GaAl2B2N5 (space group R3m) (-1.5% biaxial strain in the (0001) plane) was studied in PBEsol, where its a-axis lattice constant equals 2.873 angstrom, its c-axis length equals 36.06 angstrom, its mass per unit volume equals 4.160 g/cc, its average nearest-neighbour interatomic distance equals 1.682 angstrom, its distance from nitrogen to the closest atom in its first coordination shell equals 1.503 angstrom and its maximum first-shell bond length around nitrogen equals 1.929 angstrom.
Ca$_5$(BO$_3$)$_3$F (space group Cm) was studied in r2SCAN+rVV10, where its a-axis lattice constant equals 8.098 angstrom, its b lattice parameter equals 15.981 angstrom, its c-axis length equals 3.519 angstrom and its beta equals 100.75 deg. As measured, it has a = 8.129, b = 16.051, c = 3.539 Å (diffraction structure determination, on the paper's own axes).
IrTeBr (space group C2/m) was studied in r2SCAN+D3(BJ) (remark: doubtful), where its a-axis lattice constant equals 13.33 angstrom.
Cs$_2$Cu$_2$ZrTe$_4$ (space group C222) ((001) biaxial strain, ε = -0.75%) was studied in HSE06, where its a-axis lattice constant equals 6.288 angstrom, its b lattice parameter equals 15.40 angstrom, its c-axis length equals 6.366 angstrom, its mass per unit volume equals 5.358 g/cc, its average nearest-neighbour interatomic distance equals 2.962 angstrom and its distance from zirconium to the closest atom in its first coordination shell equals 2.723 angstrom.
EuGa2Se4 (space group Fddd) was studied in revPBE, where its a-axis lattice constant equals 13.048 angstrom, its b lattice parameter equals 21.810 angstrom and its c-axis length equals 22.204 angstrom. Experimentally, it has a = 12.736, b = 21.336, c = 21.579 Å (diffraction, on the paper's own axes).
thallium bismuth disulfide (space group R$\bar{3}$m) was studied in SCAN, where its a-axis lattice constant equals 4.119 angstrom and its c-axis length equals 22.110 angstrom. In the lab, it shows a = 4.104, c = 21.93 Å (X-ray diffraction).
Within MS2, Cs$_2$In$_2$(Te$_4$O$_{10}$)(TeO$_3$)$_2$ (space group P$\bar{1}$) is found to have an a-axis lattice constant of 5.808 angstrom, a b lattice parameter of 7.919 angstrom, a c-axis length of 11.262 angstrom, an angle between the b and c axes of 78.39 deg, a beta of 89.62 deg and an angle between the a and b axes of 71.30 deg.
ordered InSe$_{2.5}$S$_{0.5}$ (space group P1) ([001] axis strained uniaxially by -1%) was studied in r2SCAN+D3(BJ), where its a-axis lattice constant equals 4.040 angstrom, its b lattice parameter equals 6.890 angstrom, its c-axis length equals 8.819 angstrom, its mass per unit volume equals 4.885 g/cc, its average nearest-neighbour interatomic distance equals 2.430 angstrom and its distance from indium to the closest atom in its first coordination shell equals 2.475 angstrom.
HfFeGe (space group P4/nmm) was studied in r2SCAN, where its a-axis lattice constant equals 3.907 angstrom, its c-axis length equals 6.156 angstrom, its mass per unit volume equals 10.85 g/cc, its average nearest-neighbour interatomic distance equals 2.501 angstrom and its minimum nearest-neighbour distance equals 2.417 angstrom.
The point defect Rb$_{\mathrm{Cs}}$ in caesium tetrachloropalladate(II) (space group P4/mmm) (with 8.33% rubidium) was studied in HSE06, where its a-axis lattice constant equals 7.585 angstrom, its c-axis length equals 4.671 angstrom, its avg. dopant–NN distance (8 neighbors) equals 3.488 angstrom and its atomic volume change ΔΩ/Ω$_0$ equals -1.015 %.
The point defect B$_{\mathrm{C}}$ in Zr$_2$TiC (space group P$\bar{6}$m2) (on 1 of 8 sublattice sites) was studied in r2SCAN, where its a-axis lattice constant equals 3.194 angstrom, its c-axis length equals 15.71 angstrom, its avg. dopant–NN distance (6 neighbors) equals 2.273 angstrom and its atomic volume change ΔΩ/Ω$_0$ equals 0.706 %.
Within r2SCAN, Hg$_3$ZnS$_2$Te$_2$ (space group P3m1) ((0001) biaxial strain, ε = -1.2%) is found to have an a-axis lattice constant of 4.283 angstrom, a c-axis length of 14.38 angstrom, a mass per unit volume of 7.168 g/cc, an average nearest-neighbour interatomic distance of 2.543 angstrom, a distance from tellurium to the closest atom in its first coordination shell of 2.638 angstrom and a maximum first-shell bond length around tellurium of 2.811 angstrom.
Within r2SCAN, Mg$_2$Ir$_2$Al (space group Immm) is found to have an a-axis lattice constant of 3.857 angstrom, a b lattice parameter of 5.590 angstrom, a c-axis length of 7.777 angstrom, a mass per unit volume of 9.111 g/cc, an average nearest-neighbour interatomic distance of 2.577 angstrom and a minimum nearest-neighbour distance of 2.450 angstrom.
Within r2SCAN+rVV10, CePt (space group Cmcm) is found to have an a-axis lattice constant of 3.867 angstrom, a b lattice parameter of 11.111 angstrom and a c-axis length of 4.401 angstrom. Experiment gives it a = 3.884, b = 10.845, c = 4.516 Å (diffraction, on the paper's own axes).
InCuFe$_2$Se$_4$ (space group I$\bar{4}$2m) was studied in PBEsol, where its a-axis lattice constant equals 5.629 angstrom, its c-axis length equals 11.22 angstrom, its mass per unit volume equals 5.658 g/cc and its average nearest-neighbour interatomic distance equals 2.407 angstrom. When InCuFe2Se4 (I-42m) is measured, a = 5.769, c = 11.495 Å (powder X-ray diffraction).
ordered Hf$_{0.25}$Zr$_{0.75}$Zn$_2$ (space group P3m1) was studied in PBEsol, where its a-axis lattice constant equals 5.190 angstrom, its c-axis length equals 8.244 angstrom, its mass per unit volume equals 8.421 g/cc and its average nearest-neighbour interatomic distance equals 2.679 angstrom.
dodecacalcium hepta-aluminate (space group I$\bar{4}$) was studied in rev-vdW-DF2, where its a-axis lattice constant equals 12.043 angstrom and its c-axis length equals 11.941 angstrom.
Within PBEsol, YAuO2 (space group P63/mmc) is found to have an a-axis lattice constant of 3.533 angstrom, a c-axis length of 11.96 angstrom, a mass per unit volume of 8.163 g/cc, an average nearest-neighbour interatomic distance of 2.071 angstrom, a distance from gold to the closest atom in its first coordination shell of 2.006 angstrom and a maximum first-shell bond length around gold of 2.006 angstrom.
Within OFR2, tantalum nickel sulfide (space group Cmcm) is found to have an a-axis lattice constant of 3.401 angstrom, a b lattice parameter of 12.513 angstrom and a c-axis length of 15.062 angstrom. As measured, it has a = 3.415, b = 12.146, c = 15.097 Å (orthorhombic, earlier experimental structure determination, on the paper's own axes).
Within r2SCAN, Bi2YS4Cl (space group C2/m) (at 0.5 GPa) is found to have an a-axis lattice constant of 12.76 angstrom, a b lattice parameter of 3.970 angstrom, a c-axis length of 8.497 angstrom, a mass per unit volume of 5.688 g/cc, an average nearest-neighbour interatomic distance of 2.763 angstrom and a distance from sulfur to the closest atom in its first coordination shell of 2.679 angstrom.
γ-Ni$_{31}$Si$_{12}$ was studied in MS2, where its a-axis lattice constant equals 6.589 angstrom and its c-axis length equals 12.108 angstrom. Experimentally, it has a = 6.667, c = 12.277 Å (γ, Ni31Si12 type).
Within r2SCAN, Ti3Co2RuSi3 (space group Amm2) is found to have an a-axis lattice constant of 3.672 angstrom, a b lattice parameter of 10.45 angstrom, a c-axis length of 6.208 angstrom, a mass per unit volume of 6.229 g/cc and an average nearest-neighbour interatomic distance of 2.408 angstrom.
The point defect Ru$_{\mathrm{Mn}}$ (site 2 of 2) in gamma-manganese tetraphosphide (on 1 of 8 sublattice sites) was studied in r2SCAN, where its a-axis lattice constant equals 5.111 angstrom, its b lattice parameter equals 10.55 angstrom, its c-axis length equals 10.95 angstrom, its avg. dopant–NN distance (6 neighbors) equals 2.351 angstrom and its atomic volume change ΔΩ/Ω$_0$ equals 1.630 %.
NdVO4 (space group I41/amd) was studied in vdW-DF2, where its a-axis lattice constant equals 7.496 angstrom and its c-axis length equals 6.601 angstrom. In experiments on it, a = 7.329, c = 6.436 Å (zircon).